Simulation summary

Task: estimate the r2SCAN+U result for In3CrF6 (R-3) (remark: without LO-TO splitting).
Answer: top optical phonon 503 cm⁻¹

Task: estimate the r²SCAN result for KInW2O8 (P-3m1).
Answer: mean Bader basin volume (K) 19.8 Å³, mean Bader basin volume (In) 11.3 Å³, mean Bader basin volume (W) 11.9 Å³ and mean Bader basin volume (O) 18.8 Å³

Q: What does HSE give for a F_{O} center in K3(SeO4)F (I4/mcm)?
A: The transition level above valence band (+1/0) is 2.82 eV, the transition level below conduction band (+1/0) is 3.39 eV, the transition level above valence band (0/-1) is 3.11 eV and the transition level below conduction band (0/-1) is 3.10 eV.

Task: estimate the r²SCAN result for SrCu3Ga2 (Cmcm).
Answer: unscreened plasma energy of free electrons 3.90 eV, least unscreened plasma energy over polarisations 3.53 eV, lowest plasmon 12.16 eV, plasmonic quality −ε1/ε2 at 633 nm 0.63, sunlight absorbed by an opaque piece 37 % and daylight through a 10 nm film 31 %

Q: What does r²SCAN give for SrAu7In2Si2 (C2/m)?
A: The field gradient Vzz (Sr) is -2.92 ×10²¹ V/m², the field gradient's asymmetry (Sr) is 0.07, the quadrupole coupling size (Sr) is 21.5 MHz, the highest NQR line (Sr) is 3.59 MHz, the field gradient Vzz (In) is -16.3 ×10²¹ V/m² and the field gradient's asymmetry (In) is 0.06.

Task: estimate the r2SCAN+rVV10 result for Sr4SnSe5 (I4) (T = 600 K).
Answer: frequency below which heat is carried in 100 nm grains (50%) 51 cm-1 and frequency below which heat is carried in 100 nm grains (90%) 133 cm-1

Task: estimate the r2SCAN with HSE06 band edges result for O on F's site in Ba3HfF10 (Cmcm) (site 8g at 0.16 0.6 0.25).
Answer: emission width at 300 K (electron capture at charge 0) 0.85 eV

Task: estimate the r²SCAN result for Zr2Rh4Ir2B (I4/mmm).
Answer: mean interband ε2 from 800 to 2500 nm 28

Q: What does HSE06+SOC give for the gallium arsenide/Al0.5Ga0.5As heterojunction, (001) orientation, at the in-plane lattice constant of GaAs?
A: The electron barrier from the first layer into the second is 0.362 eV, the hole barrier from the first layer into the second is 0.290 eV, the calculated first layer's gap is 1.304 eV and the calculated second layer's gap is 1.956 eV.
Experimentally, the interface of GaAs with Al0.5Ga0.5As has a valence band offset of 0.21 eV (in size, optical).

Task: estimate the DFT-LDA result for MnFe2Si (Fm-3m) (+1% biaxial strain in the (001) plane).
Answer: volume 10.3 Å³ per atom
Measurements on unstrained MnFe2Si (Fm-3m) find a volume of 10.92 Å³/atom (diffraction).

Q: What does r2SCAN+rVV10 give for K3Tl3SnBr8 (R-3m)?
A: The field gradient Vzz (K) is 0.61 ×10²¹ V/m², the field gradient's asymmetry (K) is 0.63, the quadrupole coupling size (K) is 0.893 MHz, the highest NQR line (K) is 0.475 MHz, the field gradient Vzz (Tl) is 3.71 ×10²¹ V/m² and the field gradient's asymmetry (Tl) is 0.52.

Task: estimate the HSE result for CsZnBP2O8 (P-1).
Answer: calculated band gap 7.02 eV

Task: estimate the r²SCAN result for the (01-12) delafossite AgInO2 surface (R-3m) (terminated by O over AgIn).
Answer: outer atoms move out from slab middle (O) -0.04 Å

Q: What does r²SCAN give for Sr2AgO2F2 (I4/mmm)?
A: The volume is 15.5 Å³ per atom.

Task: estimate the r2SCAN+D3(BJ) result for Cs6OTe2 (P-3m1).
Answer: static permittivity 10.0

Task: estimate the r2SCAN+U+rVV10 result for MnHAsO4·H2O (P2_1).
Answer: energy above hull 5 meV/atom and density 3.36 g/cm³
In the lab, MnHAsO4(H2O) (krautite, P21/c) shows a density of 3.274 g/cm³ (calculated from X-ray cell).